First-principles data

| Formula | Symmetry | Functional | Mean linear thermal expansion at 300 K by r2SCAN [10⁻⁶/K] | Mean linear thermal expansion from 300 to 1000 K by r2SCAN [10⁻⁶/K] | Mean Grüneisen parameter at 300 K by r2SCAN | Thermal pressure coefficient at 300 K by r2SCAN [MPa/K] | lab value |
|---|---|---|---|---|---|---|---|
| B3 BeTe | - | r2SCAN, quasi-harmonic to first order | 8.4 | 10.0 | 0.96 | 1.45 | linear thermal expansion coefficient = 7.66 10⁻⁶/K (300 K, handbook value) |
| orthorhombic Ni-Zn compound NiZn2 | Immm, #71 | r2SCAN, quasi-harmonic to first order | 16.8 | 17.5 | 2.15 | 6.92 | - |
| MgCu2-type LaAl2 | - | r2SCAN, quasi-harmonic to first order | 11.6 | 12.3 | 1.37 | 2.40 | - |
| monoclinic ordered Ga0.75Al0.25N | Pm, #6 | r2SCAN, quasi-harmonic to first order | 3.6 | 5.3 | 0.85 | 2.14 | - |
| rhombohedral Fe-Co compound Fe4Co3 | R-3m, #166 | r2SCAN, quasi-harmonic to first order | 8.7 | 9.4 | 1.54 | 5.10 | - |